| Formula | Space group | Case | Theory | Result | experiment |
|---|---|---|---|---|---|
| MnLiSb | P4/nmm, #129 | - | HSE06 | calculated minimum direct band gap 1.54 eV | - |
| rutile OsO2 | - | (001) biaxial strain, ε = +2% | r2SCAN | V/N 11 A^3/atom | unstrained OsO2 (P42/mnm): volume = 10.75 Å³/atom (diffraction) |
| TiTc2O6 | P-31m | no spin | r2SCAN+U | mass per unit volume 6.12 g/cc; density of states at the Fermi energy 0.017 per eV per atom | - |
| BiSbTe3 | R3m, #160 | two-dimensional structure, 3-layer slab | PET-OMat-S+D3(BJ) (machine-learned potential) | cleavage energy Ecl 0.4 J/m2 | - |
| perovskite CdCsF3 | - | (001) biaxial strain, ε = -1% | r2SCAN | energy difference ΔE with respect to the unstrained lattice 1.893 meV/atom; mean in-plane stress σ∥ (positive = tensile) -1.390 GPa | - |
| NaCo2AuO4 | P-3m1 | - | r2SCAN+U | calculated band-gap energy 1.0 eV | - |
| In2NbMoS4 | Pmm2 | wavelength: 633, thickness: 10 | r2SCAN, from the optical spectrum | plasma frequency of the conduction electrons 4.61 eV | - |
| Fe4Na6O9 | C2, #5 | - | r2SCAN | mass per unit volume 3.40 g/cc; formation energy ΔEcp relative to the most competing phases 110 meV/atom; E_coh 4.30 eV per atom | - |
| ZrNb2C | P63/mmc | on the lattice of TiNb2C | PBEsol | DOS within ~0.2 eV of EF 0.874 states/eV per atom | - |
| CaLiAs | Pnma, #62 | - | r2SCAN | mean effective mass m* of the heavier charge carrier 0.63 m_0 | - |
| rock-salt ZnO | Fm-3m | at 6 GPa | PET-OMAD-S (machine-learned potential) | V/N 9 A^3/atom | ZnO (P63mc) at ambient pressure: volume = 11.80 Å³/atom (diffraction) |
| IrRhNi | Imm2, #44 | element: Ni | r2SCAN | average screening contribution to the Ni 2p3/2 shift -0.48 eV | - |
| cubic Na3SbSe4 | - | (001) biaxial strain, ε = +1.5% | rSCAN | calculated minimum direct band gap 1.399 eV | - |
| SnSiS3 | Pnma, #62 | (010) facet | r2SCAN+rVV10 | specific surface energy 0.2 J/m2 | - |
| Hf4CN3 | Pm-3m, #221 | - | r2SCAN | net magnetization 0.0 μB per atom | - |
| Sc2BC2 | I4/mmm, #139 | - | PBE | DOS within ~0.2 eV of EF 0.378 states/eV per atom | - |